Calculated properties

[r2SCAN] NaMg2Se2Cl in Cmc2_1, #36 (remark: without LO-TO splitting): top zone-centre optical mode = 338 1/cm
[PBEsol] In2AlP2Sb in P3m1, #156 (remark: without LO-TO splitting): top zone-centre optical mode = 407 1/cm
[PBEsol] Hf2Pd in I4/mmm, #139, (001) in-plane biaxial strain of +0.5% (remark: without LO-TO splitting): top zone-centre optical mode = 173 1/cm
[PBEsol] SrGaSnH in P3m1, #156, (0001) in-plane biaxial strain of -0.8% (remark: without LO-TO splitting): top zone-centre optical mode = 1190 1/cm
[r²SCAN+rVV10] TlLu(SO4)2 in C2/m, #12 (remark: without LO-TO splitting): top zone-centre optical mode = 1272 1/cm
[PBEsol] rock-salt NbC in Fm-3m, at 7.5 GPa (remark: without LO-TO splitting): top zone-centre optical mode = 566 1/cm [measured: NbC (Fm-3m) at ambient pressure: zone-centre TO phonon 17 THz (zone-centre optical mode, TO and LO not distinguished)]
[PBE] yttrium monophosphide in Fm-3m, #225 (remark: without LO-TO splitting): top zone-centre optical mode = 241 1/cm
[PBEsol] cubic sodium selenoantimonate in I-43m, #217, (001) in-plane biaxial strain of +1% (remark: without LO-TO splitting): top zone-centre optical mode = 247 1/cm
[PET-OMAD-S (machine-learned potential)] AgAl3 in Pm-3m, #221 (remark: without LO-TO splitting): top zone-centre optical mode = 274 1/cm
[PBEsol+D3] cubic barium fluoride in Fm-3m, #225 (remark: without LO-TO splitting): top zone-centre optical mode = 249 1/cm [measured: highest zone-centre phonon 240.9 cm⁻¹ (fluorite, single crystal, 300 K, Raman spectroscopy)]
[PBEsol] ZrTaC2 in R-3m (remark: without LO-TO splitting): top zone-centre optical mode = 695 1/cm
[PET-OMat-S (machine-learned potential)] Mo3Al5 in P4/mmm, #123 (remark: without LO-TO splitting): top zone-centre optical mode = 365 1/cm
[PBEsol] InSc2N3 in P3m1, #156 (remark: without LO-TO splitting): top zone-centre optical mode = 632 1/cm
[PBEsol] ordered Ge0.375Si0.625 in P-4m2, #115 (remark: without LO-TO splitting): top zone-centre optical mode = 475 1/cm
[LDA] hexagonal close-packed sodium (remark: without LO-TO splitting): top zone-centre optical mode = 133 1/cm
[PET-OMat-S (machine-learned potential)] VC2 in P6/mmm, #191, cell parameters taken from VB2 (remark: without LO-TO splitting): top zone-centre optical mode = 387 1/cm
[PBEsol] cubic cerium(IV) oxide, uniaxial strain ∥ [111]: +2% (remark: without LO-TO splitting): top zone-centre optical mode = 431 1/cm [measured: unstrained CeO2 (cubic fluorite, Fm-3m): highest zone-centre phonon 464 cm⁻¹ (ceramic, 300 K, Raman scattering)]
[PET-OMAD-S (machine-learned potential)] LaMg2 in Fd-3m (remark: without LO-TO splitting): top zone-centre optical mode = 281 1/cm
[PBEsol] ordered Ta0.5Nb0.5Mo in Fm-3m, #225 (remark: without LO-TO splitting): top zone-centre optical mode = 250 1/cm
[PET-MAD-S 1.6 (machine-learned potential)] LaGaTe2H2 in Pmm2, #25 (remark: without LO-TO splitting): top zone-centre optical mode = 1342 1/cm
[LDA] TiSiC2 in P-4m2, #115 (remark: without LO-TO splitting): top zone-centre optical mode = 780 1/cm
[PET-OMAD-S (machine-learned potential)] α-gallia (remark: without LO-TO splitting): top zone-centre optical mode = 665 1/cm [measured: Ga2O3 (corundum, R-3c): highest zone-centre phonon 686.7 cm⁻¹ (film, Raman scattering)]
[MACE-MPA-0 (machine-learned potential)] NbMoCSi in P3m1, #156 (remark: without LO-TO splitting): top zone-centre optical mode = 445 1/cm
[PBEsol] cuprite dicopper oxide, pressurized to 4 GPa (remark: without LO-TO splitting): top zone-centre optical mode = 686 1/cm [measured: Cu2O (Pn-3m) at ambient pressure: highest zone-centre phonon 79 meV, or 637 cm⁻¹ (Γ4- (Γ15-) mode)]
[PBEsol] L12 LaPd3 in Pm-3m, -3.6% biaxial strain in the (001) plane (remark: without LO-TO splitting): top zone-centre optical mode = 180 1/cm
[r2SCAN] calcium silicofluoride in Fm-3m, #225 (remark: without LO-TO splitting): top zone-centre optical mode = 717 1/cm
[PET-OMat-S (machine-learned potential)] TaSi2C3 in P3m1, #156 (remark: without LO-TO splitting): top zone-centre optical mode = 806 1/cm
[PBEsol] VCoSi in F-43m, #216 (remark: without LO-TO splitting): top zone-centre optical mode = 373 1/cm
[PBE] Rb2FBr in P4/mbm, #127, pressurized to 4 GPa (remark: without LO-TO splitting): top zone-centre optical mode = 241 1/cm
[r2SCAN] B1 scandium arsenide, (001)-plane biaxial strain: +2.4%, cell clamped out of plane (remark: without LO-TO splitting): top zone-centre optical mode = 233 1/cm
[r²SCAN+D4] Bi4Cd2O7I2 in P2_1, #4 (remark: without LO-TO splitting): top zone-centre optical mode = 549 1/cm
[PBEsol] 3C-silicon carbide, pressurized to 8 GPa (remark: without LO-TO splitting): top zone-centre optical mode = 820 1/cm [measured: SiC (3C (zinc blende), F-43m) at ambient pressure: highest zone-centre phonon 797.5 cm⁻¹ (292 K, FTIR reflectance)]